First-principles data

C10H12N8O4 (C2/c) was studied in r2SCAN+rVV10, where its electrons per atom (filled shells, C 2p) equals 2.3, its band centre from the valence band top (filled shells, C 2p) equals -5.82 eV, its electrons per atom (filled shells, H 1s) equals 0.5, its band centre from the valence band top (filled shells, H 1s) equals -7.95 eV, its electrons per atom (filled shells, O 2p) equals 4.7 and its band centre from the valence band top (filled shells, O 2p) equals -3.36 eV. Rh2AuTi3 (P4/mmm) was studied in HISS (remark: doubtful), where its volume equals 15.6 Å³/atom. Within PET-OMat-S (machine-learned potential), ordered AlP0.75Sb0.25 (Pmm2) is found to have a highest zone-centre vibration of the computed cell of 421.8 cm⁻¹. AlN (P3m1) was studied in DFT-r2SCAN, where its volume equals 9.7 Å³/atom. As measured, AlN (P63mc) has a volume of 10.43 Å³/atom (diffraction). Pd2NaK3F9 (P-3m1) was studied in DFT-HSE06, where its calculated least direct gap equals 1.32 eV. Within DFT-r2SCAN, SiB4P3 (P-43m) (spin-orbit: if heavy) is found to have a logarithmic mean energy of the phonons that couple of 52.6 meV, a London penetration depth without defects in r2SCAN, with any correction for spin-orbit coupling of 49 nm, a coherence length without defects in r2SCAN, with any correction for spin-orbit coupling of 97 nm, a spread of the superconducting gap over the Fermi surface in r2SCAN, with any correction for spin-orbit coupling of 17 % and a product of λ and the phonons' mean square energy in r2SCAN, with any correction for spin-orbit coupling of 2319 meV². P6/mmm YSi2(10-10) on Pmc21 InGaN2(100) [wurtzite (11-20)] was studied in r2SCAN+rVV10, where its shortest distance across equals 1.76 Å and its interface dipole equals 0.86 eV. Be4HgSSe4 (R3m) was studied in DFT-r2SCAN, where its electron effective mass equals 0.31 m_e. Within DFT-r2SCAN, La2Cu3AuAs4 (P-4m2) is found to have a states at the Fermi level per eV per atom of its element (La 5d) of 0.12, a states at the Fermi level per eV per atom of its element (La 4f) of 0.084, a states at the Fermi level per eV per atom of its element (Cu 3d) of 0.054, a states at the Fermi level per eV per atom of its element (Au 5d) of 0.021, a states at the Fermi level per eV per atom of its element (As 4s) of 0.014 and a states at the Fermi level per eV per atom of its element (As 4p) of 0.17. VHfSe4 (P-3m1) was studied in rVV10, where its volume equals 23.4 Å³/atom. Within r2SCAN on a learned potential's paths, O vacancy (V_O) diffusion in perovskite InBiO3 (Pna2_1) (ion charge: -2, path: the easiest) is found to have a migration barrier of 0.52 eV. AcCu3Cs2F12 (R-3m) was studied in DFT-r2SCAN, where its electrons per atom (filled shells, Cs 5p) equals 5.9, its band centre from the Fermi level (filled shells, Cs 5p) equals -6.65 eV, its electrons per atom (filled shells, Cu 3d) equals 8.9, its band centre from the Fermi level (filled shells, Cu 3d) equals -3.18 eV, its electrons per atom (filled shells, Ac 6d) equals 0.8 and its band centre from the Fermi level (filled shells, Ac 6d) equals -4.69 eV. Within DFT-r2SCAN, W3V8Zr (P3m1) is found to have a states at Fermi level with spin-orbit coupling of 0.54 per eV per atom and a cohesive energy with spin-orbit coupling of 5.46 eV/atom. Within DFT-r2SCAN, GaInBeSe4 (I-4) is found to have a change of the mean refractive index with pressure of 12.12 10⁻³ per GPa, a largest stress-optic coefficient of 23.4 per TPa, a largest acousto-optic figure of merit for longitudinal sound of 16.71 10⁻¹⁵ s³/kg and a largest Brillouin figure n⁷p²/ρv of 491.6 10⁻⁹ m² s/kg. Within r2SCAN+rVV10, MoHf3As6 (Pmc2_1) is found to have a formation energy of -0.78 eV/atom. Within r2SCAN with HSE06 band edges, Tb on AlSb(001) (remark: this method failed a lab check: a barrier's change between two contacts on one III–V crystal; this method failed a lab check: a barrier's change between two nitrides or other such compounds on Si or Ge; 4f levels left out) is found to have an electron barrier of 0.53 eV and a hole barrier of 1.04 eV. Hole carriers in SnGaF5 (C2/c) was studied in r2SCAN+SOC, where its highest power factor over relaxation time (300 K) equals 18 ×10¹⁰ W/(m K² s), its highest power factor over relaxation time (600 K) equals 24 ×10¹⁰ W/(m K² s) and its highest power factor over relaxation time (900 K) equals 26 ×10¹⁰ W/(m K² s). GaIn2Ti5 (I4/mmm) was studied in DFT-r2SCAN, where its bulk modulus equals 106 GPa. Within DFT-HSE06, Bi on Ge's site next to P on Ge's site in diamond-cubic Ge (Fd-3m) is found to have a net spin moment (charge +2) of 0 μB and a net spin moment (charge 0) of 0 μB. Within DFT-r2SCAN, AlGaPt2Mg4 (P-6m2) is found to have a reflectance (450 nm) of 53 %, a reflectance (550 nm) of 56 %, a reflectance (633 nm) of 51 % and a reflectance (650 nm) of 51 %. Within DFT-r2SCAN, Ba2GeO4 (P2_1/c) (at 300 K) is found to have a lattice thermal conductivity (a) of 0.85 W/(m K), a lattice thermal conductivity (b) of 1.3 W/(m K) and a lattice thermal conductivity (c) of 0.84 W/(m K). Within DFT-r2SCAN, AlCu2 (I4/mmm) is found to have a reflectance (450 nm) of 49 %, a reflectance (550 nm) of 45 %, a reflectance (633 nm) of 68 % and a reflectance (650 nm) of 69 %. AuBa8P5 (I-4) was studied in r2SCAN+rVV10, where its elastic constant (C16) equals -2.4 GPa. Within DFT-r2SCAN, the (010) GdFeO3-type MnBiO3 surface (BiO termination above O and, on the other side, O termination above Mn) is found to have a mean surface energy of 0.67 J/m² and a mean tensile surface stress averaged over directions of 1.4 N/m.